Calculated properties

Co2MnTa (No. 225) by r2SCAN -> volume 13.2 Å³/atom
Ga4CoSc5 (No. 123) by PBEsol -> volume 17.4 Å³/atom
Bi6O5F8 (No. 1) by r2SCAN -> volume 14.9 Å³/atom
In2Se3 (No. 9) by r²SCAN+rVV10 -> volume 26.1 Å³/atom; vs measured: In2Se3 (R-3m): volume 27.85 Å³/atom (diffraction)
InZr4SiC2 (No. 187) by r2SCAN -> volume 17.3 Å³/atom
SnPbSeTe (No. 160) by PET-OMAD-S (machine-learned potential) -> volume 29.7 Å³/atom
Co2Fe19Ta19Zr2Sr8Sb21S8 (No. 44) by r2SCAN -> volume 19.3 Å³/atom
Fe14O15 (P-1) by r²SCAN+U -> volume 10.3 Å³/atom
NiCa2O3F (No. 129) by HSE06 -> volume 11.8 Å³/atom
CoNdSi (No. 129) by r2SCAN -> volume 19.0 Å³/atom
Ga2InTeSe2 (No. 156), under biaxial strain of +2.4% in the (0001) plane by r²SCAN+D3(BJ) -> volume 29.0 Å³/atom
Li2K3F7 (No. 10) by r2SCAN -> volume 13.7 Å³/atom
Sn3Ga2Sr (No. 26) by r2SCAN -> volume 27.7 Å³/atom
LaRh3Sb (Cmcm) by r2SCAN -> volume 19.2 Å³/atom
CeCs2Cl6 (No. 225) by HSE06 -> volume 35.6 Å³/atom; vs measured: CeCs2Cl6 (P-3m1): volume 32.48 Å³/atom (diffraction)
SnHF3 (No. 14) by r²SCAN+rVV10 -> volume 14.1 Å³/atom